Simulation summary

[HSE] trigonal Ga₃P₂Sb (P3m1): calculated smallest direct gap = 0.509 eV; vs experimental value: Ga3P2Sb (alloy, F-43m): band gap 1.7 eV (film, spectroscopic ellipsometry)
[HSE] rhombohedral Cs₂CuInCl₆ (R-3m): calculated band gap = 1.85 eV
[r²SCAN+U] orthorhombic NiMn₂(BO₃)₂ (P2₁2₁2): density = 4.33 g/cm³
[r²SCAN] orthorhombic Mn₂NiIr (Pmmm): largest atomic moment = 3.54 μB, magnetisation = 0.00 T, size of the spin polarisation at Fermi level = 0.0 %, lead of parallel spins over the best other order = -41 meV per magnetic atom
[r²SCAN] tetragonal NaAlSi (P4/nmm), +2% equibiaxial strain in (001): density of states within about 0.2 eV of the Fermi level = 0.119 states/eV per atom, energy relative to the unstrained cell = 5.800 meV/atom, mean in-plane stress, positive in tension = 2.116 GPa
[GGA-PBE] monoclinic ordered Sc₀.₈Al₀.₂N (100) surface (C2/m), 18.2 Å slab: mean distance to the nearest neighbour = 2.117 Å, distance between the film's outermost nuclei = 16.82 Å, shortest distance between two atoms = 1.885 Å
[r²SCAN] trigonal PdRh₂TiTe₆ (P-31c), ISPIN = 1: volume = 24.4 Å³/atom
[r²SCAN] orthorhombic AcAlGeO₅ (Pbam): net magnetic moment = 0.00 μB/atom